DFT results

compound, symmetry, case, theory, atomic volume [Å³ per atom], observed
orthorhombic LaCoIr, Imma, pressurized to 20 GPa, mBEEF, 15.2, -
rhombohedral RbBe₂RhF₈, R-3m, -, r2SCAN, 15.2, -
trigonal NbSn₂SSe₅, P3m1, pressurized to 6 GPa, rev-vdW-DF2, 21.5, -
tetragonal TiCrPt₆, P4/mmm, -, r2SCAN, 15.0, -
triclinic C₁₄H₁₂O₈S₄, P-1, -, rVV10, 11.0, "volume = 11.43 Å³/atom (100 K, diffraction)"
tetragonal KFeI₄, P-4, -, PBEsol, 40.5, -
La2Pd3PtGa2, P3m1, -, r2SCAN, 20.6, -
tetragonal In₂GaN₃, P-4m2, -, PBEsol, 14.0, -